DFT results

At the OFR2 level, orthorhombic intermetallic Pd2Ga (No. 62) shows a ΔHf of -0.63 eV/atom. In the lab, it shows a formation enthalpy of -193.2 kJ/mol (powder, direct synthesis calorimetry).
At the r²SCAN level, hexagonal La2O2S (P-3m1) (-2% uniaxial strain along [1-100]) shows an avg. transverse strain εT of 0.639 %.